MnMoN2 (P6_3/mmc, #194) | DFT (r2SCAN) | mean atomic spin moment of manganese including its induced spin density: 4.83 μB
GaTiSe3 (Pnma, #62) | r²SCAN+rVV10 | elastic stiffness C11: 48.2 GPa | elastic stiffness C12: 17.5 GPa | elastic stiffness C13: 30.7 GPa | elastic stiffness C22: 95.4 GPa | elastic stiffness C23: 12.1 GPa | elastic stiffness C33: 44.3 GPa
LaAlSe2 (Cm) | G0W0+BSE | median photon energy of the optical transitions: 3.603 eV
CdMnPa2O8 (C2) | r²SCAN shifted to the HSE06 gap | photon energy hν at the 1 per micron onset of direct absorption: 3.14 eV | calculated absorption edge offset above Eg: 0.10 eV | photon energy hν at the 10 per micron onset of direct absorption: 3.71 eV | direct absorption coefficient at 589 nm: 0.00 per μm | maximum theoretical PV efficiency for a 0.5-micrometer-thick absorber (direct absorption only): 3.0 %
Ti2Cr6C4AsP3 (Cm, #8), on the lattice of Ti2V6C4AsP3 | DFT (r2SCAN) (remark: doubtful) | total magnetic moment per atom: 0.5 μB per atom
SnTe (Pnma), holes | HSE06 with spin–orbit coupling | S (900 K, doping 1e+18 cm⁻³): -65 μV K⁻¹ | S (900 K, doping 1e+19 cm⁻³): 164 μV K⁻¹ | S (900 K, doping 1e+20 cm⁻³): 165 μV K⁻¹ | S (900 K, doping 1e+21 cm⁻³): 67 μV K⁻¹
Ba2SnBiSb (Pmmn, #59) | r²SCAN+rVV10 | interband ε2 at 3 eV: 11 | interband ε2 at 5 eV: 6.6
film of CuZn (110) on SrVO3 (110) | r²SCAN+rVV10 | ideal work of separation: 0.80 J/m² | work of adhesion (capped at twice the metal surface energy): 0.80 J/m² | equilibrium contact angle: 120 deg | interfacial separation: 2.04 Å
Zn0.375Mg0.625GeAs2 (I-42d), random alloy | hybrid DFT (HSE06) | calculated SOC-corrected band gap: 1.22 eV | calculated band gap bowing parameter: 0.23 eV
Ca2ZnMoN4 (Pmn2_1, #31) | DFT (r2SCAN) | electron Fröhlich coupling constant: 2.32 | Eb (electron polaron): 148 meV | hole Fröhlich coupling constant: 2.74 | binding energy E_pol of a hole polaron: 175 meV | average LO phonon energy: 62 meV
LiCu2P2 (I4/mmm) | DFT (r2SCAN) | superconducting Tc for a Coulomb pseudopotential of 0.10: 0.00 K | superconducting Tc for a Coulomb pseudopotential of 0.16: 0.00 K
Hf6GeSb2 (P-62m, #189) | DFT (r2SCAN) | n(Sb 5s) per atom summed over filled states: 1.4 | EF-referenced center of mass of the occupied Sb 5s partial DOS: -10.99 eV | n(Sb 5p) per atom summed over filled states: 3.6 | EF-referenced center of mass of the occupied Sb 5p partial DOS: -4.38 eV
Ir(111) on LaAlO3(10−10) (rhombohedral perovskite structure) | r²SCAN+rVV10 (remark: this method failed a lab check: a work of adhesion's change between two substrates) | ideal work of separation: 1.13 J/m² | work of adhesion (capped at twice the metal surface energy): 1.13 J/m² | equilibrium contact angle: 128 deg
NiCu4P2 (Cmcm, #63) | PET-MAD, harmonic, on a structure that the potential relaxed and DFT didn't | lowest zone-center optical phonon frequency (MLIP, imaginary shown as negative): 16 cm^-1 | ML-potential frequency of the top Gamma-point phonon excluding the LO shift: 354 cm^-1 | lowest phonon frequency at cell-doubling wavevectors from a machine-learning potential (negative if imaginary): 8 cm^-1 | imaginary soft-mode frequency from an ML potential (most negative value, 0 if none): 0 cm^-1 | highest phonon frequency from a machine-learned interatomic potential: 354 cm^-1 | average vibrational frequency calculated with a machine-learned force field: 188 cm^-1
Ba2CaAg2CuF14 (C2/c, #15) | r²SCAN shifted to the HSE06 gap | refractive index at 589 nm at 38° to the c axis: 1.83 | index of refraction at 589 nm along a principal axis tilted 25° from b: 2.01 | refractive index at 589 nm in a direction 36° from the a axis: 1.97
SrThF6 (Fm-3m, #225) | PET-MAD-S 1.6 (machine-learned potential) | elastic stiffness coefficient c11: 136.4 GPa | elastic stiffness coefficient c12: 11.24 GPa | elastic stiffness coefficient c44: -0.29 GPa
Ca5PdAg4 (P4/mmm), (101) surface, 7.1 Å film | hybrid DFT (HSE06) | calculated E_gap: 0.0 eV
Rh4GaSi3 (R3, #146) | DFT (r2SCAN) | L* value: 72 | CIELAB a* (+ red, − green): -2 | b* (CIELAB color): -6 | CIELAB chroma C*: 7
Li3AmTe3 (R-3, #148) | hybrid DFT (HSE06) | calculated E_gap: 0.5 eV
InHf4N3 (P6_3/mmc, #194) | DFT (r2SCAN) | interband ε2 at 3 eV: 9.2 | interband ε2 at 5 eV: 5.1
amorphous Al55Hf45 oxide | DFT (r2SCAN) (remark: a learned potential made the glass) | εs: 13.495
CsC4O2N2H3S (C2/m, #12) | DFT (r2SCAN) | hole mass along the a-axis: 1.9 m_0 | hole effective mass perpendicular to the ab plane: 2.5 m_0 | m*h,b: 14 m_0
Sc2CoP (Amm2, #38) | DFT (r2SCAN) | shear modulus: 69 GPa | Young's modulus: 169 GPa
MnCrO4 (Cmcm) | hybrid DFT (HSE06) | maximum absolute local magnetic moment on Mn (atomic-sphere integration): 4.09 μB | maximum absolute local magnetic moment on Cr (atomic-sphere integration): 0.28 μB
SrB2S4 (R-3, #148) | an estimate of Ce³⁺'s light (PBEsol ΔSCF and a learned potential's force constants, scaled to measurement) | estimated Ce³⁺ 5d→4f emission energy: 2.75 eV
Ho3Ru4Si12 (Cmce), 99Ru Mössbauer spectrum | DFT (r2SCAN) | average isomer shift relative to Ru metal: -0.27 mm/s
Cd0.75Zn0.25Se/GaSb0.75P0.25 heterostructure on InP(110) | HSE06 with spin–orbit coupling (remark: this method failed a lab check: barrier for electrons) | barrier height for electrons going from the first layer to the second layer: 0.679 eV
Y7Pd2Se2 (Imm2), (010) surface, ending in half a plane of YSe2 over Y | DFT (r2SCAN) | outward shift δz of outer Y atoms with respect to mid-slab: -0.24 Å | outward shift δz of outer Se atoms with respect to mid-slab: -0.13 Å
Ag3Zn7Ga2 (P2/m, #10) | DFT (r2SCAN) | interband ε2 at 3 eV: 8.6 | interband ε2 at 5 eV: 2.5
K2W2O7 (P21/c) | DFT (r2SCAN) | elastic stiffness C44: 25.5 GPa | elastic stiffness C55: 57.7 GPa | elastic stiffness C66: 15.3 GPa | elastic stiffness C15: 7.0 GPa | elastic stiffness C25: -2.7 GPa | elastic stiffness C35: -0.5 GPa
TlB3O5 (P212121) | hybrid DFT (HSE06) | calculated Eg^dir: 5.56 eV
Ag2CdTiS2Te2 (Fmm2, #42) | hybrid DFT (HSE06) | calculated minimum direct band gap: 1.185 eV